RbCa2Nb3O10 in P4/mmm
functional: DFT-r2SCAN
pressure coefficient of the band gap dE_g/dP: 5.4 meV/GPa
theoretical band-gap deformation potential dE_g/d ln V: -0.50 eV
bulk modulus: 92.7 GPa

RbSbOSe in Cc
functional: r²SCAN+rVV10
zz component of the Rb electric-field-gradient tensor in its principal axis system: 2.02 ×10²¹ V/m²
EFG asymmetry parameter η at the Rb site: 0.55
absolute value of eQV_zz/h at the rubidium nucleus: 6.51 MHz
highest zero-field quadrupole resonance frequency of the Rb nuclei: 3.41 MHz
zz component of the Sb electric-field-gradient tensor in its principal axis system: -32.0 ×10²¹ V/m²
EFG asymmetry parameter η at the Sb site: 0.32

BaZnSi3O8 in P-1, electrons as charge carriers
functional: r²SCAN with spin–orbit coupling
Seebeck coefficient α for a doping density of 1e+18/cm³ at room temperature: -398 μV K⁻¹
Seebeck coefficient α for a doping density of 1e+19/cm³ at room temperature: -208 μV K⁻¹
Seebeck coefficient α for a doping density of 1e+20/cm³ at room temperature: -66 μV K⁻¹

ScNi2Ge in P63/mmc
functional: DFT-r2SCAN
plasma energy: 4.54 eV
root mean square (RMS) electron velocity on the Fermi surface: 4.67 ×10⁵ m/s
figure of merit ρ0λ: 12.0 ×10⁻¹⁶ Ω m²
minimum plasma frequency: 2.86 eV
maximum Drude plasma frequency: 5.19 eV
resistivity–mean free path product along the best axis: 9.65 ×10⁻¹⁶ Ω m²

TlAsO3 in R-3
functional: r²SCAN+rVV10
electron affinity of an isolated layer: 2.03 eV
monolayer thickness excluding van der Waals radii: 5.38 Å
relaxation strain of the exfoliated layer: -0.3 %
interlayer spacing in the crystal: 7.55 Å
min. interlayer contact length: 3.57 Å

Cs2MnP2Se6 in P21/c
functional: DFT-HSE06
theoretical bandgap energy: 2.69 eV
measured: band gap = 2.19 eV (powder, 295 K, diffuse reflectance)

Ti2PTe in R3m
functional: DFT-r2SCAN
DOS at the Fermi level: 0.65 per eV per atom

Ga0.875Al0.125Sb/Ga0.8125In0.1875Sb, coherently strained to (001)-oriented GaSb
functional: HSE06 with spin–orbit coupling
conduction band offset ΔEc (positive if lower in the first layer): -0.170 eV
valence band offset ΔEv (positive if lower in the second layer): -0.121 eV
theoretical bandgap of the first layer: 0.716 eV
theoretical bandgap of the second layer: 0.425 eV

LaPd2Al3 in P6/mmm, In substituting for Al, 16.7% In
functional: DFT-r2SCAN
unit-cell parameter a: 5.535 Å
c-axis lattice parameter: 4.303 Å
doped-site bond distance d_avg, averaged over the 8 nearest neighbours: 2.795 Å
relative change in volume per atom: 3.153 %

iridium (111)/YLF (112) interface
functional: r²SCAN+rVV10
metal–substrate distance: 2.17 Å

Mg2Zn3Ga4 in Fmmm
functional: DFT-r2SCAN
formation energy per atom: -0.03 eV atom⁻¹

MgAg2SbS4 in I-42m
functional: DFT-PBEsol
atomic volume: 23.8 Å³ per atom

double perovskite LiLa2ReO6
functional: DFT-r2SCAN
energy above hull (E_hull): 35 meV atom⁻¹
E_coh: 6.26 eV atom⁻¹
density ρ: 7.53 g/cm3
formation energy with SOC: -2.855 eV atom⁻¹

Sn2P2Se6 (tin selenohypodiphosphate) in Pc
functional: r²SCAN+rVV10 and r²SCAN
elastic tensor component C46: -1.2 GPa

Mg2Pb3 in R-3m, shear strain of +2.4% between the [0001] and [11-20] directions
functional: DFT-PBEsol
mean nearest-neighbor separation: 3.170 Å
shortest bond length from Pb to its first coordination sphere: 3.155 Å
maximum first-shell Pb–neighbour separation r_max: 3.663 Å

gold (111) contact to monolayer palladium disulfide
functional: r²SCAN+rVV10
work per unit area to rigidly separate the interface: 0.665 J/m²
interlayer spacing at the contact: 2.64 Å
contact work function: 5.36 eV
ΔE_vac on adding the sheet: -0.718 eV

Fr2Cs2CuBr3 in Cmmm
functional: DFT-HSE06
theoretical bandgap energy: 2.55 eV

Cs2H2As2O7 in C2/c
functional: DFT-r2SCAN
cesium 5p occupation number per atom: 6.0
mean energy of the filled cesium 5p states measured from the valence band edge: -5.65 eV
hydrogen 1s occupation number per atom: 0.4
mean energy of the filled hydrogen 1s states measured from the valence band edge: -6.32 eV
arsenic 4s occupation number per atom: 0.5
mean energy of the filled arsenic 4s states measured from the valence band edge: -8.17 eV

zirconium tritelluride (001)/YAG (100) interface
functional: r²SCAN+rVV10 with HSE06 band edges
remark: this method failed a lab check: a barrier's change between two metals on one substrate
n-type barrier height: 3.02 eV
p-type barrier height: 3.23 eV

gamma-SnF2 in P41212
functional: DFT-r2SCAN
elastic tensor component C11: 22.3 GPa
elastic tensor component C12: 22.7 GPa
elastic tensor component C13: 7.1 GPa
elastic tensor component C33: 22.1 GPa
elastic tensor component C44: 3.2 GPa
elastic tensor component C66: 13.1 GPa

indium monotelluride-II(111) surface, top layer In, then Te and, on the other side, top layer Te, then In
functional: r²SCAN+rVV10
average surface energy of the two slab faces: 0.40 J/m²
isotropic part of the mean tensile surface stress: 1.2 N/m

CaLaPdGa in F-43m
functional: DFT-r2SCAN
formation energy per atom: -0.62 eV atom⁻¹

Li2GeF6 (lithium hexafluorogermanate) in P42/mnm
functional: DFT-r2SCAN
electron density-of-states effective mass: 0.85 m_e
Nc at room temperature: 2e+19 per cm³
spacing of the two lowest CBs: 0.88 eV
hole effective mass: 4.2 m_e
hole density-of-states effective mass: 3.8 m_e
VB effective density of states at room temperature: 1.8e+20 per cm³

Ba3CaLa2Cu6O13 in Cm
functional: r²SCAN shifted to the HSE06 gap
theoretical absorption onset relative to the band gap: 0.46 eV
energy at which direct absorption first reaches 10 per micrometre: 2.89 eV
α at 589 nm (direct transitions only): 0.00 per μm
ideal solar cell efficiency η (thickness L = 0.5 μm, direct absorption): 12.4 %